Computed values

r2SCAN+rVV10 run on Pt₂SnSe₆ (C2/m) finished: isochoric heat capacity (50 K) = 63.9 J/(mol K), isochoric heat capacity (100 K) = 145.8 J/(mol K), isochoric heat capacity (200 K) = 198.9 J/(mol K), isochoric heat capacity (298 K) = 212.4 J/(mol K), isochoric heat capacity (600 K) = 221.4 J/(mol K), isochoric heat capacity (1000 K) = 223.2 J/(mol K)
r2SCAN+rVV10 run on MnZrSe₃ (P2₁/m) finished: isochoric heat capacity (50 K) = 44.0 J/(mol K), isochoric heat capacity (100 K) = 87.5 J/(mol K), isochoric heat capacity (200 K) = 113.0 J/(mol K), isochoric heat capacity (298 K) = 119.5 J/(mol K), isochoric heat capacity (600 K) = 123.5 J/(mol K), isochoric heat capacity (1000 K) = 124.0 J/(mol K)
r2SCAN run on Ag₇In (Fm3̄m) finished: isochoric heat capacity (50 K) = 104.8 J/(mol K), isochoric heat capacity (100 K) = 165.6 J/(mol K), isochoric heat capacity (200 K) = 190.4 J/(mol K), isochoric heat capacity (298 K) = 195.2 J/(mol K), isochoric heat capacity (600 K) = 198.4 J/(mol K), isochoric heat capacity (1000 K) = 199.2 J/(mol K)
r2SCAN run on LaVO₄ (lanthanum orthovanadate) (P4/nbm) finished: isochoric heat capacity (50 K) = 19.2 J/(mol K), isochoric heat capacity (100 K) = 51.6 J/(mol K), isochoric heat capacity (200 K) = 92.4 J/(mol K), isochoric heat capacity (298 K) = 113.4 J/(mol K), isochoric heat capacity (600 K) = 137.4 J/(mol K), isochoric heat capacity (1000 K) = 145.2 J/(mol K)
r2SCAN run on BaTaSbO6 (P-31c) finished: isochoric heat capacity (50 K) = 39.6 J/(mol K), isochoric heat capacity (100 K) = 78.3 J/(mol K), isochoric heat capacity (200 K) = 135.9 J/(mol K), isochoric heat capacity (298 K) = 170.1 J/(mol K), isochoric heat capacity (600 K) = 207.0 J/(mol K), isochoric heat capacity (1000 K) = 217.8 J/(mol K)
r2SCAN run on Sc₃Ir₄Sn (R3̄m) finished: isochoric heat capacity (50 K) = 62.4 J/(mol K), isochoric heat capacity (100 K) = 128.0 J/(mol K), isochoric heat capacity (200 K) = 174.4 J/(mol K), isochoric heat capacity (298 K) = 187.2 J/(mol K), isochoric heat capacity (600 K) = 196.8 J/(mol K), isochoric heat capacity (1000 K) = 198.4 J/(mol K)
r2SCAN run on TaW₇ (Im3̄m) finished: isochoric heat capacity (50 K) = 45.6 J/(mol K), isochoric heat capacity (100 K) = 127.2 J/(mol K), isochoric heat capacity (200 K) = 176.8 J/(mol K), isochoric heat capacity (298 K) = 188.8 J/(mol K), isochoric heat capacity (600 K) = 196.8 J/(mol K), isochoric heat capacity (1000 K) = 198.4 J/(mol K)
r2SCAN run on In2S3 (I41/amd) finished: isochoric heat capacity (50 K) = 33.5 J/(mol K), isochoric heat capacity (100 K) = 70.5 J/(mol K), isochoric heat capacity (200 K) = 104.5 J/(mol K), isochoric heat capacity (298 K) = 114.5 J/(mol K), isochoric heat capacity (600 K) = 122.0 J/(mol K), isochoric heat capacity (1000 K) = 124.0 J/(mol K) [observed: heat capacity 118 J/(mol K) (298.15 K, evaluated compilation)]
r2SCAN+U run on In₂VO₅ (Pna2₁) finished: isochoric heat capacity (50 K) = 22.4 J/(mol K), isochoric heat capacity (100 K) = 62.4 J/(mol K), isochoric heat capacity (200 K) = 123.2 J/(mol K), isochoric heat capacity (298 K) = 155.2 J/(mol K), isochoric heat capacity (600 K) = 185.6 J/(mol K), isochoric heat capacity (1000 K) = 194.4 J/(mol K)
r2SCAN run on WCo₇ (P6̄m2) finished: isochoric heat capacity (50 K) = 34.4 J/(mol K), isochoric heat capacity (100 K) = 108.8 J/(mol K), isochoric heat capacity (200 K) = 168.0 J/(mol K), isochoric heat capacity (298 K) = 184.8 J/(mol K), isochoric heat capacity (600 K) = 196.0 J/(mol K), isochoric heat capacity (1000 K) = 198.4 J/(mol K)
r2SCAN+U run on MgFeScO4 (Imma) finished: isochoric heat capacity (50 K) = 8.4 J/(mol K), isochoric heat capacity (100 K) = 39.2 J/(mol K), isochoric heat capacity (200 K) = 99.4 J/(mol K), isochoric heat capacity (298 K) = 130.9 J/(mol K), isochoric heat capacity (600 K) = 161.7 J/(mol K), isochoric heat capacity (1000 K) = 169.4 J/(mol K)
r2SCAN run on La₂Zn₆Ge₃ (P6̄2m) finished: isochoric heat capacity (50 K) = 104 J/(mol K), isochoric heat capacity (100 K) = 199 J/(mol K), isochoric heat capacity (200 K) = 251 J/(mol K), isochoric heat capacity (298 K) = 264 J/(mol K), isochoric heat capacity (600 K) = 272 J/(mol K), isochoric heat capacity (1000 K) = 274 J/(mol K)
r2SCAN run on NaY(PO4)F (C2/m) finished: isochoric heat capacity (50 K) = 24.8 J/(mol K), isochoric heat capacity (100 K) = 68.8 J/(mol K), isochoric heat capacity (200 K) = 119.2 J/(mol K), isochoric heat capacity (298 K) = 144.8 J/(mol K), isochoric heat capacity (600 K) = 178.4 J/(mol K), isochoric heat capacity (1000 K) = 191.2 J/(mol K)
r2SCAN+rVV10 run on Cr2SeS3 (P3m1) finished: isochoric heat capacity (50 K) = 19.2 J/(mol K), isochoric heat capacity (100 K) = 60.6 J/(mol K), isochoric heat capacity (200 K) = 111.6 J/(mol K), isochoric heat capacity (298 K) = 130.2 J/(mol K), isochoric heat capacity (600 K) = 144.6 J/(mol K), isochoric heat capacity (1000 K) = 147.6 J/(mol K)
r2SCAN run on KRhF₆ (R3̄) finished: isochoric heat capacity (50 K) = 52.8 J/(mol K), isochoric heat capacity (100 K) = 96.0 J/(mol K), isochoric heat capacity (200 K) = 143.2 J/(mol K), isochoric heat capacity (298 K) = 166.4 J/(mol K), isochoric heat capacity (600 K) = 189.6 J/(mol K), isochoric heat capacity (1000 K) = 196.0 J/(mol K)
r2SCAN+rVV10 run on Pd(AsF₆)₂ (P1̄) finished: isochoric heat capacity (50 K) = 63 J/(mol K), isochoric heat capacity (100 K) = 132 J/(mol K), isochoric heat capacity (200 K) = 234 J/(mol K), isochoric heat capacity (298 K) = 290 J/(mol K), isochoric heat capacity (600 K) = 348 J/(mol K), isochoric heat capacity (1000 K) = 364 J/(mol K)
r2SCAN+rVV10 run on C₂H₄LiNaO₅ (P1̄) finished: isochoric heat capacity (50 K) = 42 J/(mol K), isochoric heat capacity (100 K) = 94 J/(mol K), isochoric heat capacity (200 K) = 147 J/(mol K), isochoric heat capacity (298 K) = 177 J/(mol K), isochoric heat capacity (600 K) = 234 J/(mol K), isochoric heat capacity (1000 K) = 272 J/(mol K)
r2SCAN+rVV10 run on MgGeO₃ (magnesium metagermanate) (P2₁/m) finished: isochoric heat capacity (50 K) = 9.5 J/(mol K), isochoric heat capacity (100 K) = 31.5 J/(mol K), isochoric heat capacity (200 K) = 67.0 J/(mol K), isochoric heat capacity (298 K) = 88.0 J/(mol K), isochoric heat capacity (600 K) = 112.5 J/(mol K), isochoric heat capacity (1000 K) = 120.0 J/(mol K)
r2SCAN run on LiLa₄AuO₈ (Cmmm) finished: isochoric heat capacity (50 K) = 57 J/(mol K), isochoric heat capacity (100 K) = 141 J/(mol K), isochoric heat capacity (200 K) = 246 J/(mol K), isochoric heat capacity (298 K) = 293 J/(mol K), isochoric heat capacity (600 K) = 333 J/(mol K), isochoric heat capacity (1000 K) = 343 J/(mol K)
r2SCAN+rVV10 run on BaSrNI (R3̄m) finished: isochoric heat capacity (50 K) = 44.4 J/(mol K), isochoric heat capacity (100 K) = 72.4 J/(mol K), isochoric heat capacity (200 K) = 90.0 J/(mol K), isochoric heat capacity (298 K) = 94.8 J/(mol K), isochoric heat capacity (600 K) = 98.4 J/(mol K), isochoric heat capacity (1000 K) = 99.2 J/(mol K)
r2SCAN run on chalcopyrite zinc tin diphosphide (ZnSnP2) finished: isochoric heat capacity (50 K) = 24.4 J/(mol K), isochoric heat capacity (100 K) = 50.0 J/(mol K), isochoric heat capacity (200 K) = 78.8 J/(mol K), isochoric heat capacity (298 K) = 89.2 J/(mol K), isochoric heat capacity (600 K) = 96.8 J/(mol K), isochoric heat capacity (1000 K) = 98.8 J/(mol K)
r2SCAN run on monazite-type lead(II) selenate (PbSeO4) finished: isochoric heat capacity (50 K) = 39.6 J/(mol K), isochoric heat capacity (100 K) = 67.2 J/(mol K), isochoric heat capacity (200 K) = 97.2 J/(mol K), isochoric heat capacity (298 K) = 114.6 J/(mol K), isochoric heat capacity (600 K) = 137.4 J/(mol K), isochoric heat capacity (1000 K) = 144.6 J/(mol K) [observed: heat capacity 104 J/(mol K) (298.15 K)]
r2SCAN run on ordered Ba₀.₅Sr₀.₅V₂N₄ (P3̄1m) finished: isochoric heat capacity (50 K) = 22.4 J/(mol K), isochoric heat capacity (100 K) = 53.9 J/(mol K), isochoric heat capacity (200 K) = 99.4 J/(mol K), isochoric heat capacity (298 K) = 126.7 J/(mol K), isochoric heat capacity (600 K) = 158.2 J/(mol K), isochoric heat capacity (1000 K) = 168.0 J/(mol K)
r2SCAN+rVV10 run on K5AuO2Te (P4/mmm) finished: isochoric heat capacity (50 K) = 95.4 J/(mol K), isochoric heat capacity (100 K) = 156.6 J/(mol K), isochoric heat capacity (200 K) = 195.3 J/(mol K), isochoric heat capacity (298 K) = 208.8 J/(mol K), isochoric heat capacity (600 K) = 219.6 J/(mol K), isochoric heat capacity (1000 K) = 223.2 J/(mol K)